Simulation summary

| crystal | symmetry | case | measured | method | remark | result |
|---|---|---|---|---|---|---|
| Cs3NaPb8O18 | No. 10 | - | - | r²SCAN+rVV10 | - | incompressibility 51 GPa |
| SrCaTi2O6 | Pmc21 | gap: HSE06, wavelength: 589, thickness: 500 | - | r²SCAN+rVV10 with independent particles and HSE06's gap, where absorption reaches 1 per μm | by direct transitions alone, 0.22 eV above the indirect gap | threshold energy hν for an absorption coefficient of 1 per micron 4.09 eV |
| LiReN2 | R3m | - | - | DFT (r2SCAN) | - | magnetic moment per atom 0.0 μB per atom |
| Ge2Al2S5 | No. 164 | two-dimensional crystal, 2L | - | rev-vdW-DF2 | - | cleavage energy 0.3 J/m2 |
| Cr2Se3 | No. 167 | - | - | r²SCAN+rVV10, averaged at 300 K | - | ⟨m_h*⟩ 0.39 m0 |
| rhombohedral LaAlO3 | - | - | - | DFT (PBEsol) | doubtful | directionally averaged hole effective mass (harmonic mean) 1.612 m0 |
| NaOH·2H2O | No. 25 | - | - | DFT (r2SCAN) | - | cell volume per atom 9 Å³/atom |
| LiMoO2 | No. 216 | - | - | DFT (r2SCAN) | - | mass per unit volume 6.19 g/cc; E_hull (compound itself excluded from the hull) 48 meV/atom; cohesive energy (E_coh) 5.28 eV/atom |
| Heusler Co2FeGe | Fm-3m | (110) surface, 4.0 Å film | - | DFT-LDA | - | DOS near E_F (about ±0.2 eV) 0.897 states/eV per atom; electron spin polarization in an energy window around E_F -35.50 %; maximum local spin moment 2.906 μB |
| Sc4IrPt6Ga6 | Im-3m | - | - | DFT (r2SCAN) | - | mass per unit volume 11.73 g/cc; E_hull (compound itself excluded from the hull) -10 meV/atom; cohesive energy (E_coh) 5.44 eV/atom; total DOS at the Fermi energy 0.47 per eV per atom |
| (HClO)(Cl2O) | No. 4 | - | - | hybrid DFT (HSE06) | - | computed lowest direct bandgap 3.52 eV |
| NiFe2O4 | C2 | - | NiFe2O4 (inverse spinel, Fd-3m): saturation moment per atom 0.329 μB (0 K) | r²SCAN+U | - | magnetic moment per atom 0.2 μB per atom |
| W2OsB2 | No. 58 | - | - | DFT (r2SCAN) | - | cell volume per atom 11 Å³/atom |
| Nb | - | - | volume 18.56 Å³/atom (diffraction) | GFN1-xTB (tight binding) | - | cell volume per atom 19 Å³/atom |
| Li2Sr2SbP | No. 187 | - | - | r²SCAN, of the electrons alone, at long wavelengths | - | optical birefringence 0.210; refractive index (RI) 2.783 |
| CsHgCoF6 | No. 119 | transition: Néel | - | PBE force theorem, Monte Carlo | - | Néel temperature T_N from force-theorem exchange parameters 99 K |
| CdSnSiO5 | No. 15 | - | - | a calculation of effective masses (r²SCAN on HSE06's structure, without spin-orbit coupling) | - | ⟨m_h*⟩ 4.79 m0; electron DOS mass 0.34 m0; smallest principal value of the conduction-band effective mass tensor 0.31 m0; maximum directional electron effective mass 0.38 m0; energy separation to the next conduction band at the CBM 3.31 eV; density of states effective mass of holes m_dh 9.50 m0 |
| Ti2Sn | No. 194 | - | - | r²SCAN+rVV10 | - | ΔE_f -0.4 eV/atom |
| HgNb2CTe2 | No. 164 | - | - | DFT (r2SCAN) | - | incompressibility 40 GPa |
| RbBF4 | No. 141 | - | RbBF4 (Pnma): formation enthalpy -1880 kJ/mol (298.15 K, National Bureau of Standards critical evaluation of thermochemical measurements) | DFT (r2SCAN) | - | ΔE_f -3.2 eV/atom |
| ZnSe | - | ε_[110] = +1.2%, uniaxial | unstrained ZnSe (F-43m): band gap 2.8 eV (0 K) | HSE06@PBE | - | computed smallest direct gap 2.312 eV |
| NaTlS2 | No. 166 | - | - | DFT (r2SCAN) | - | ΔE_f -0.7 eV/atom |
| h-BN-type MgO | - | -2.4% equibiaxial strain in (11-20), other strain components zero | unstrained MgO (phase not stated): static permittivity 9.65 (298 K, 10 kHz to 1 MHz) | DFT (PBE) | - | total (electronic + ionic) dielectric constant 6 |
| CdZnCl4 | Pmn21 | - | - | r²SCAN+rVV10 | - | mass per unit volume 3.72 g/cc; cohesive energy (E_coh) 2.75 eV/atom |
| Be3Te2S | No. 9 | Li_Be (site 3 of 3), site fraction 1/18 | - | DFT (PBEsol) | - | ΔE_sub 0.3 eV |
| NaClO2 | No. 15 | - | - | hybrid DFT (HSE06) | - | computed lowest direct bandgap 4.25 eV |
| Hf2Re3Fe | No. 194 | - | - | DFT (r2SCAN) | - | mass per unit volume 16.29 g/cc; E_hull (compound itself excluded from the hull) -9 meV/atom; cohesive energy (E_coh) 7.07 eV/atom; total DOS at the Fermi energy 0.54 per eV per atom |
| Ag2GaBS4 | No. 82 | - | - | r²SCANh | - | computed lowest direct bandgap 2.96 eV; mass per unit volume 4.70 g/cc; E_hull (compound itself excluded from the hull) 21 meV/atom |
| RhPtAs | No. 62 | - | - | DFT (r2SCAN) | - | mass per unit volume 13.30 g/cc; E_hull (compound itself excluded from the hull) 97 meV/atom; cohesive energy (E_coh) 4.98 eV/atom; total DOS at the Fermi energy 0.18 per eV per atom |
| Ni8GeSi7 | Pm | +2.4% uniaxial strain along [001] | - | DFT (PBE) | - | DOS near E_F (about ±0.4 eV) 0.316 states/eV per atom; σ (uniaxial, tension positive) 2.908 GPa |
| rock-salt BaTe | Fm-3m | +1% biaxial strain in the (001) plane | - | WC | doubtful | conduction-band effective mass 0.35 m0 |
| Hg in a 400 nm thick Ga20In16N36 layer doped to 3 × 10¹⁶ cm⁻³ | - | - | - | VASP (PBE+U) | - | voltage under open-circuit conditions 1.43 V |